Calculated properties

We ran DFT-HSE06 on Sb₂SiS₂F₆ (#5) and found that its computed lowest direct bandgap is 3.17 eV.
We ran DFT-HSE06 on RbHIBr (#46) and found that its computed lowest direct bandgap is 4.92 eV.
We ran r2SCAN+rVV10 on K₂ZnSn (#63) and found that its computed lowest direct bandgap is 0.73 eV.
We ran r2SCAN+rVV10 on hexagonal LiBH4 (P63mc) and found that its computed lowest direct bandgap is 7.16 eV.
When zinc-blende boron nitride is calculated with HSE06+D3, the computed lowest direct bandgap is 10.72 eV, the calculated density is 3.59 g/cm^3 and the formation energy ΔEcp relative to the most competing phases is -1230 meV per atom. In the lab, it shows a density of 3.45 g/cm³ (zincblende, experimental, not X-ray). In the lab, BN (hexagonal (layered), P63/mmc) shows a smallest direct gap of 6.42 eV (film, 300 K, photocurrent excitation spectroscopy).
We ran r2SCANh on rhombohedral barium bismuthate and found that its computed lowest direct bandgap is 2.00 eV, its calculated density is 7.97 g/cm^3 and its formation energy ΔEcp relative to the most competing phases is -29 meV per atom. In experiments on BaBiO3 (orthorhombic), the density is 7.88 g/cm³.
We ran DFT-r2SCAN on Na₄NH₂(NH₂) (#1) and found that its computed lowest direct bandgap is 2.27 eV.
We ran DFT-HSE06 on chalcopyrite CuGaS2 (I-42d) and found that its computed lowest direct bandgap is 2.14 eV. Experiment gives it a band gap of 2.43 eV (chalcopyrite).